DFT results

Compound & Space group & Case & experiment & Method & Remark & Result \\
\hline
Ra$_2$ScNpO$_6$ & Fm-3m & - & - & r²SCAN & - & calculated minimum vertical gap between the valence and conduction bands 1.03 eV; calculated band gap including spin-orbit coupling 0.86 eV \\
PtSnSe & Pca2$_1$ & point defect Br$_\text{Se}$, under the most favorable growth conditions for the defect & - & r²SCAN with HSE06 band edges & further charges may be stable & defect formation enthalpy with the Fermi energy at midgap 0.81 eV \\
M'-YTaO$_4$ & - & -1% (010) biaxial strain & unstrained YTaO4 (P2/c): band gap 5.1 eV (powder, absorption edge and luminescence excitation) & rev-vdW-DF2 & - & calculated band gap E$_g$ 4.13 eV \\
FeRhGe & P4/nmm & - & - & r²SCAN & - & avg. Bader vol. (Fe) 10.9 Å³; avg. Bader vol. (Rh) 16.4 Å³; avg. Bader vol. (Ge) 13.4 Å³ \\
Ra3PI2 & C2/m & - & - & r²SCAN+rVV10 & - & 3p-projected electron count per P site in the occupied bands 4.9; centroid of the occupied P 3p PDOS (E$_F$ = 0) -2.32 eV; 5p-projected electron count per I site in the occupied bands 5.7; centroid of the occupied I 5p PDOS (E$_F$ = 0) -5.54 eV \\
La$_2$Mg$_{16}$Pd & R3m & - & - & r²SCAN & - & shear modulus G 25.0 GPa; E 62.6 GPa; Poisson ratio (ν) 0.25; D$_{calc}$ 2.83 g/cm3; bulk modulus under hydrostatic loading 41.8 GPa; universal anisotropic index 0.14 \\
I-4 Cu2ZnSnS4(100) on Cmcm Ta3N5(110) & - & - & - & r²SCAN+rVV10 with HSE06 band edges & - & VBO (Cu$_2$ZnSnS$_4$ relative to Ta$_3$N$_5$) 1.28 eV; CBO (Cu$_2$ZnSnS$_4$ relative to Ta$_3$N$_5$) 0.371 eV \\
LaRu$_2$RhB$_2$ & Cmmm & - & - & r²SCAN & - & wavelength of the reflectance dip 500 nm; minimum reflectance of the dip 44 % \\
Nb$_2$PtNi & I4/mmm & - & - & N12 & - & N(E) within ~0.2 eV of E$_F$ 0.785 states/eV per atom; avg. Fermi velocity v$_F$ 4.795 10⁵ m/s \\
Na$_2$CdO$_2$ & C2/c & - & - & r²SCAN & - & shear modulus G 29 GPa; E 75 GPa \\
MgZn2-type HoRe$_2$ & - & - & - & r²SCAN & - & resistivity × MFP, worst axis 14.7 ×10⁻¹⁶ Ω m² \\
TaNbVMo & Imm2 & - & - & r²SCAN & - & elastic tensor component C$_{44}$ 93.4 GPa; elastic tensor component C$_{55}$ 49.8 GPa; elastic tensor component C$_{66}$ 25.0 GPa \\